Calculated properties

With HSE06, we obtain for CsPr(SO4)2 (space group Pnna) (remark: 4f levels left out) a calculated VBM–CBM gap of 7.32 eV.
With GW (G0W0@r²SCAN), we obtain for Ta₃SI₄Cl₃ (space group No. 156) (start: r²SCAN) a calculated VBM–CBM gap of 1.73 eV.
Calculations on CaAg₂Se₂ (space group No. 164) with GW (G0W0@PBEsol) yield a calculated VBM–CBM gap of 1.16 eV.
Calculations on NaCrF4 (space group P21/c) with HSE06 yield a calculated VBM–CBM gap of 5.32 eV.
Calculations on BaInO₃ (space group No. 221) with HSE06 yield a calculated VBM–CBM gap of 0.00 eV.
Calculations on TlLaBr4 (space group C2/c) with HSE06 yield a calculated VBM–CBM gap of 4.66 eV.
Calculations on HoGaO3 (space group Pnma) with GW (G0W0@r²SCAN) (remark: 4f levels left out) yield a calculated VBM–CBM gap of 6.45 eV.
Calculations on AlNbI₈ (space group No. 63) with HSE06 yield a calculated VBM–CBM gap of 1.46 eV.
Experimentally, Bi7O5F11 (C2) has a band gap of 4.05 eV (UV-vis diffuse reflectance). Calculations on Bi₇O₅F₁₁ (space group No. 5) with PBE0 (remark: it relaxed far from the starting structure) yield a calculated VBM–CBM gap of 6.07 eV.
With r²SCAN+rVV10, we obtain for Rb₃Ru₂Cl₉ (space group No. 194) a calculated VBM–CBM gap of 0.54 eV.
Calculations on Cs₃ClBr₂ (space group No. 164) with PBEsol+SOC yield a calculated VBM–CBM gap of 4.28 eV.
Calculations on MgPt2Ni (space group P4/mmm) (spins alternating (001) planes) with HSE06 yield a calculated VBM–CBM gap of 0.00 eV.